r²SCAN predicts that hexagonal Ba5Ru2O9Cl2 (P6_3/mmc) has a magnitude of e²qQ/h at the Cl site of 0.786 MHz and a frequency of the uppermost Cl NQR line of 0.393 MHz.
r²SCAN predicts that Y2CuS4 (P21/m) has a density of states at the Fermi level of 0.077 per eV per atom.
r²SCAN predicts that hexagonal Nd3AgSiS7 (P6_3) (at 600 K) has a frequency at 50% cumulative lattice thermal conductivity of 45 cm^-1 and a frequency at 90% cumulative lattice thermal conductivity of 97 cm^-1.
r²SCAN gives rhombohedral NaMg(CO3)2 (R-3) an on-site magnetic moment m_O of 0.11 Bohr magnetons.
r2SCAN with HSE06 band edges predicts that H_i in hexagonal molybdenum trioxide (P6_3/m) has a zero-phonon line for hole capture in charge state 0 of 3.30 eV, a relaxation energy for hole capture in charge state 0 of 1.10 eV, an emission maximum assuming radiative hole capture by a center of charge 0 of 2.21 eV and an emission FWHM at 300 K for hole capture in charge state 0 of 0.69 eV.
r2SCAN+rVV10 gives monoclinic CdC5ONH5Cl2 (C2/c) (remark: elastically unstable) a C44 of 6.9 GPa, a C55 of 10.9 GPa, a C66 of -0.7 GPa, a C15 of -2.7 GPa, a C25 of -1.4 GPa and a C35 of -9.3 GPa.
LDA gives orthorhombic Ga3AlN3Sb (Amm2) a calculated band gap of 0.0 eV.
r²SCAN gives monoclinic GdPaRh2 (P2_1/m) a net magnetic moment μ of 0.0 Bohr magnetons per atom.
r2SCAN with HSE06 band edges predicts that F_S in monoclinic AgAlSeS (Cc) (in the growth that favours it most) has a formation energy in the +1 charge state with the Fermi level at the valence band maximum of 0.28 eV, a formation energy in the 0 charge state with the Fermi level at the valence band maximum of 2.63 eV and a formation energy in the -1 charge state with the Fermi level at the valence band maximum of 4.06 eV.
r2SCAN+rVV10 gives monoclinic CoInTiTe3 (P2_1/m) an energy above hull (E_hull) of 122 meV atom⁻¹, an atomization energy per atom of 3.78 eV/atom, a ρ_calc of 6.40 g/cm^3 and a formation enthalpy with spin-orbit coupling of -0.431 eV/atom.
r²SCAN gives LaSbO4 (P21/c) an electron–LO-phonon coupling constant αe of 2.41, an electron-polaron binding energy Eb of 139 meV, a polaron-renormalized electron effective mass of 0.88 m_e, a Fröhlich electron-phonon coupling parameter for holes of 4.69, a hole-polaron binding energy Eb of 279 meV and a mean longitudinal optical phonon energy of 56 meV.
r²SCAN gives rhombohedral Pm6UO12 (R-3) a cell volume per atom of 15 Å^3/atom.
GGA-PBEsol predicts that orthorhombic TaGeSi (Fdd2) has an electron-phonon mass enhancement parameter λ of 0.464 and an electronic mean free path ℓ at 300 K of 6.585 nm.
r²SCAN predicts that orthorhombic Sc2Au8Al (Immm) has a cell volume per atom of 18 Å^3/atom.
GGA-PBEsol predicts that tetragonal RbSrSb (P4/nmm) has a bulk modulus K of 16 GPa.
r²SCAN predicts that orthorhombic SrYAuSi3 (Fmmm) has an average interband contribution to Im(ε) in the 800–2500 nm range of 12.
r²SCAN predicts that tetragonal Ca2PtZn3Ge4 (P-4m2) has a density of states at the Fermi level of 0.34 per eV per atom.
r2SCAN+U predicts that SmTiO3 (Pnma) has a root-mean-square displacement of Sm along one axis at 298 K of 0.069 Å, a root-mean-square displacement of Ti along one axis at 298 K of 0.060 Å and a root-mean-square displacement of O along one axis at 298 K of 0.079 Å.
r²SCAN gives rock-salt strontium oxide (-1.6% biaxial strain in the (001) plane) a frequency of the lowest Γ-point optical mode (negative values denote imaginary frequencies) of 185.0 cm^-1, a mean electronic dielectric constant ε∞ of 3.528, a directionally averaged long-wavelength refractive index of 1.878 and a birefringence n∥ − n⊥ relative to the optic axis of -0.005. In experiments on unstrained SrO (Fm-3m), the electronic permittivity is 3.46 and the refractive index is 1.867 (at 600 nm).
r²SCAN gives rhombohedral ZnIn2SnO6 (R3) a ρ_calc of 7.02 g/cm^3, an energy above the convex hull of competing phases of 40 meV atom⁻¹ and an atomization energy per atom of 4.43 eV/atom.
r²SCAN gives tetragonal TiTaCu2Si4 (P4mm) (remark: metallic, and in good metals electrons carry most of the heat) a ratio of bulk to shear moduli (K/G) of 1.43, a longitudinal wave speed cL of 6.65 km/s, a shear sound velocity of 4.00 km/s, a vm of 4.42 km/s, a Debye temperature TD of 550 K and a minimum lattice thermal conductivity of 1.4 W/mK.
r2SCAN+rVV10 gives tetragonal BaTiO3(100) with a hexagonal WSe2(0001) overlayer a W_sep of 0.539 J m-2, a shortest nearest-neighbour distance across the interface of 2.96 Å and an interface dipole (ID) of -0.321 eV.
r2SCAN+rVV10 gives tetragonal ordered Mg0.2Hg0.4Cd0.4Te (I-4m2) a net magnetic moment μ of 0.0 Bohr magnetons per atom.
HSE06 gives LuAlO3 (Imma) an E_f of -3.4 eV/atom.